First-principles data

[an estimate of Ce³⁺'s light (r²SCAN+U ΔSCF and a learned potential's force constants)] tetragonal YOI (No. 129): estimated Stokes shift for trivalent cerium = 0.14 eV, predicted full width at half maximum of each of the two Ce³⁺ emission sub-bands at 300 K = 152 meV
[an estimate of Ce³⁺'s light (r²SCAN+U ΔSCF and a learned potential's force constants)] K3GdBr6 (P21/c): estimated Stokes shift for trivalent cerium = 0.10 eV, predicted full width at half maximum of each of the two Ce³⁺ emission sub-bands at 300 K = 120 meV
[an estimate of Ce³⁺'s light (r²SCAN+U ΔSCF and a learned potential's force constants)] monoclinic Cs₂NaYBr₆ (No. 14): estimated Stokes shift for trivalent cerium = 0.10 eV, predicted full width at half maximum of each of the two Ce³⁺ emission sub-bands at 300 K = 120 meV
[an estimate of Ce³⁺'s light (r²SCAN+U ΔSCF and a learned potential's force constants)] tetragonal BaSr₂SiO₅ (No. 140): estimated Stokes shift for trivalent cerium = 0.42 eV, predicted full width at half maximum of each of the two Ce³⁺ emission sub-bands at 300 K = 265 meV
[an estimate of Ce³⁺'s light (PBEsol ΔSCF and a learned potential's force constants)] trigonal BaZrTeO₆ (No. 163): estimated Stokes shift for trivalent cerium = 0.42 eV, predicted full width at half maximum of each of the two Ce³⁺ emission sub-bands at 300 K = 286 meV
[an estimate of Ce³⁺'s light (r²SCAN+U ΔSCF and a learned potential's force constants)] tetragonal Sr₃AlO₄F (No. 140): estimated Stokes shift for trivalent cerium = 0.13 eV, predicted full width at half maximum of each of the two Ce³⁺ emission sub-bands at 300 K = 147 meV